DFT results

formula, space group, case, experimental value, method, remark, result
tetragonal barium lutetium uranium oxide (Ba₂LuUO₆), No. 87, -, -, r²SCAN+U, -, formation energy relative to the convex hull 0.0 meV/atom; mass per unit volume 8.07 g/cm3
triclinic C₂H₃AgN₃O₄Re, No. 2, -, -, r²SCAN+rVV10 shifted to the HSE06 gap, -, "optical absorption edge at 1 μm⁻¹ (direct transitions only) 4.09 eV; calculated absorption onset relative to the band gap 0.07 eV; α at 589 nm (direct transitions only) 0.00 per μm; ideal solar cell efficiency η (thickness L = 0.5 μm, direct absorption) 0.0 %"
ZrIrSb, F-43m, -1.2% biaxial strain in the (001) plane, -, DFT (PBEsol), -, volume 20 Å³ per atom
C14H8BrFe2NO6S2, P-1, -, -, r²SCAN+rVV10, -, main component Vzz of the EFG tensor at N -11.0 ×10²¹ V/m²; quadrupole asymmetry parameter for nitrogen 0.03; magnitude of CQ(N) 5.46 MHz; highest pure quadrupole resonance frequency of nitrogen 4.13 MHz; main component Vzz of the EFG tensor at Br 73.6 ×10²¹ V/m²; quadrupole asymmetry parameter for bromine 0.10
AsSeS, C2/m, -, -, HSE06+SOC, -, intrinsic carrier concentration ni at T = 600 K 1e+17 cm^-3; intrinsic carrier concentration ni at T = 900 K 2e+18 cm^-3
magnesium oxide (MgO), -, N incorporated on the O sublattice (N_O), -, PBE0, -, metastable transition level ε(+3/+2) measured from the VBM 0.82 eV; metastable transition level ε(+2/+1) measured from the VBM 0.50 eV
monoclinic C₁₄H₈Cu₂N₆O, No. 15, -, -, r²SCAN+rVV10, -, energy separation between the two highest valence bands 0.00 eV
cubic SrPd₂ (110)/cubic La₂Hf₂O₇ (110), -, -, -, r²SCAN+rVV10, -, shortest interatomic distance across the interface 2.21 Å; interface dipole (ID) 1.04 eV
tetragonal Sc-Ni-Ga compound Sc₅Ni₄Ga, No. 123, -, -, vdW-DF2, -, ΔHf -0.6 eV/atom
tetragonal CaSiN₂, No. 122, -, -, DFT (PBEsol), -, "elastic stiffness constant C13 109.8 GPa; elastic stiffness constant C33 133.4 GPa; elastic stiffness constant C44 111.1 GPa; polycrystalline Poisson's ratio ν (Hill average) 0.269; polycrystalline P-wave velocity 8.587 km s⁻¹; speed of sound (shear waves, polycrystal) 4.829 km s⁻¹"
hexagonal lithium nitride (Li₃N), No. 191, -, "a = 3.658, c = 3.873 Å (time-of-flight powder neutron diffraction)", DFT (PBEsol), -, a 3.607 Å; c 3.844 Å
monoclinic C₁₁H₁₀Cl₂N₂, No. 9, -, -, r²SCAN+rVV10, -, energy separation between the two highest valence bands 0.00 eV
trigonal Hf₃BN₂, No. 164, -, -, r2SCAN meta-GGA, -, ΔHf -1.5 eV/atom
monoclinic PbTc(PO₄)₂, No. 12, -, -, HSE06 hybrid DFT, -, calculated energy band gap 3.3 eV
rhombohedral hafnium tin sulfide (HfSnS₂), No. 166, -, -, SOGGA, -, N(E) within ~0.2 eV of EF 0.420 states/eV per atom; Fermi-surface average of vF 7.250 10⁵ m/s
orthorhombic chromium fluoride (CrF₅), No. 57, -, -, r²SCAN+U+rVV10 shifted to the HSE06 gap, -, "optical absorption edge at 1 μm⁻¹ (direct transitions only) 3.46 eV; calculated absorption onset relative to the band gap 0.35 eV; optical absorption edge at 10 μm⁻¹ (direct transitions only) 4.88 eV; α at 589 nm (direct transitions only) 0.00 per μm; ideal solar cell efficiency η (thickness L = 0.5 μm, direct absorption) 0.8 %"
hexagonal Ti (10-10)/tetragonal ZnSb₂O₆ (101), -, -, -, r²SCAN+rVV10, this method failed a lab check: work of separation, work of separation 5.61 J m-2
monoclinic vanadium oxide (V₆O₁₃), No. 12, -, -, r2SCAN meta-GGA, -, Curie temperature (Tc) 207 K; MFA critical temperature Tc 747 K; Curie-Weiss temperature θCW 479 K
tetragonal KIBr, No. 139, -, -, HSE06 hybrid DFT, -, calculated energy band gap 2.6 eV
triclinic C₁₂H₃₆Br₈N₆O₂Pd₃, No. 2, -, -, r²SCAN+SOC, -, SOC-induced valence-band spin splitting 0.00 meV; VB spin-splitting coefficient α 0.00 eV Å; energy separation of the spin-split conduction bands 0.00 meV; spin-splitting coefficient αCB 0.00 eV Å
orthorhombic TiGeTe₄, No. 36, -, -, r²SCAN+D4, -, energy cost of exfoliation per unit area (ΔE_exf) 18.8 meV Å⁻²
cubic niobium cobalt germanide (Nb₆Co₁₆Ge₇), No. 225, -, -, r2SCAN meta-GGA, -, volume 13 Å³ per atom
hexagonal Ti-Co compound TiCo₅, No. 189, -, -, DFT (PBEsol), without LO-TO splitting, highest phonon wavenumber at q = 0 (without LO–TO splitting) 283 cm-1
tetragonal mercury cadmium sulfide (Hg₃CdS₄), No. 121, "Ho incorporated on the Hg sublattice (Ho_Hg), 4d (0, 0.5, 0.25), growth limit minimizing the defect's ΔHf", -, r²SCAN+rVV10 with HSE06 band edges, -, formation energy at the VBM for charge state +1 -0.03 eV; formation energy at the VBM for charge state 0 0.79 eV